At the r2SCAN+rVV10 level, Cm$_{2}$CBr$_{2}$ (space group P$\bar{3}$m1) shows a volume of 24.9 Å³ per atom.
At the r2SCAN level, SrBa$_{3}$Ge$_{2}$ (space group Ibam) shows a volume of 39.4 Å³ per atom.
At the PBEsol level, PbPtTi (space group F$\bar{4}$3m) shows a volume of 20.4 Å³ per atom.
At the WC level, AgAlSe$_{2}$ (silver aluminium diselenide) (space group P4$_{2}$/m) shows a volume of 28.1 Å³ per atom. In the lab, AgAlSe2 (I-42d) shows a volume of 23.83 Å³/atom (diffraction).
At the r2SCAN level, Zr$_{5}$BBi$_{3}$ (space group P6$_{3}$/mcm) shows a volume of 21.3 Å³ per atom.
According to r2SCAN, HfSc$_{2}$K$_{2}$S$_{6}$ (space group C2/m) has a volume of 24.7 Å³ per atom.
At the r2SCAN+rVV10 level, Sc$_{2}$Se$_{3}$ (scandium sesquiselenide) (space group Fddd) shows a volume of 23.9 Å³ per atom.
According to r2SCAN, PtAg2Au2 (space group P-1) has a volume of 16.9 Å³ per atom.